Calculated properties

formula; symmetry; case; measured; theory; remark; highest Γ-point phonon frequency [cm⁻¹]
Ga3Ni2; P-3m1; -; -; PET-OMAD-S (machine-learned potential); without LO-TO splitting; 269
KLiTe; P4/nmm; -; -; GGA-PBEsol; without LO-TO splitting; 336
Mg2FeBr6; Fm-3m; -; -; SevenNet-0 (machine-learned potential); without LO-TO splitting; 306
Na3OCl; Pm-3m; -; -; GGA-PBEsol; without LO-TO splitting; 410
GaBP2; P-4m2; at 3 GPa; -; GGA-PBEsol; without LO-TO splitting; 691
CaPb3; Pm-3m; -; -; GGA-PBEsol; without LO-TO splitting; 154
CuAl2-type CuIn2; -; -; -; GGA-PBEsol; without LO-TO splitting; 182
GeSi2; Imm2; under 1 GPa; -; GGA-PBEsol; without LO-TO splitting; 486
B1 LiCl; -; -; LiCl (Fm-3m): highest zone-centre phonon 201 cm⁻¹ (film, far-infrared transmission); GGA-PBEsol; without LO-TO splitting; 223
MgF2; I41/amd; -; MgF2 (P42/mnm): highest zone-centre phonon 515 cm⁻¹ (polarized Raman scattering at room temperature); r²SCAN; without LO-TO splitting; 531
B3 ZnO; -; -; ZnO (P63mc): highest zone-centre phonon 551.7 cm⁻¹ (single crystal, 10 K, inelastic neutron scattering); PET-OMAD-S (machine-learned potential); without LO-TO splitting; 380
NbTa2; P-3m1; at the lattice parameters of NbMo2; -; PET-OMAD-S (machine-learned potential); without LO-TO splitting; 197
CsPO3; P21/c; -; -; HSE; without LO-TO splitting; 1286
Cs2SnI6 double perovskite; -; -; -; GGA-PBEsol; without LO-TO splitting; 157
κ-Co3AlC; -; -; -; SevenNet-l3i5 (machine-learned potential); without LO-TO splitting; 552
CuAl; R-3m; -; -; GGA-PBEsol; without LO-TO splitting; 344
cubic GaSb; -; -; highest zone-centre phonon 226 cm⁻¹ (by Raman scattering, on a bulk sample); PET-MAD-S 1.6 (machine-learned potential); without LO-TO splitting; 222
PdCuSn2; P-3m1; -; -; r²SCAN; without LO-TO splitting; 215
B1 KF; -; -; highest zone-centre phonon 185.8 cm⁻¹; GGA-PBE; without LO-TO splitting; 167
WRuGe2; Fm-3m; -; -; PET-MAD-S 1.6 (machine-learned potential); without LO-TO splitting; 208
CdZn2Se2Te; P3m1; -; -; GGA-PBEsol; without LO-TO splitting; 225
IrCu2Al3; P4/mmm; -; -; PET-OMAD-S (machine-learned potential); without LO-TO splitting; 380
NbSiC2; P3m1; -; -; GGA-PBEsol; without LO-TO splitting; 811
β-AgI; P63mc; -; AgI (P63mc): highest zone-centre phonon 112 cm⁻¹ (nanostructure, Raman scattering); GGA-PBEsol; without LO-TO splitting; 124
ordered Sc0.5In0.5N; P-4m2; -; -; GGA-PBEsol; without LO-TO splitting; 589
YAg2Al; Fm-3m; -; -; PET-OMAD-S (machine-learned potential); without LO-TO splitting; 198
Al3Co; Pm-3m; -; -; PET-OMat-S (machine-learned potential); without LO-TO splitting; 399
AlB2-type MgB2; P6/mmm; +4.5% [1-100] uniaxial strain; -; r²SCAN; without LO-TO splitting; 697
AuCu3-type YIn3; Pm-3m; under biaxial strain of +0.5% in the (001) plane; -; GGA-PBEsol; without LO-TO splitting; 165
hexagonal LiO; P63/mmc; -; highest zone-centre phonon 790 cm⁻¹ (powder, Raman); GGA-PBEsol; without LO-TO splitting; 829
HfRhCoAl; P4mm; -; -; GGA-PBEsol; without LO-TO splitting; 353
antifluorite Li2O; -; under biaxial strain of -2% in the (001) plane; unstrained Li2O (antifluorite, Fm-3m): highest zone-centre phonon 520 cm⁻¹ (powder, Raman spectroscopy); GGA-PBEsol; without LO-TO splitting; 571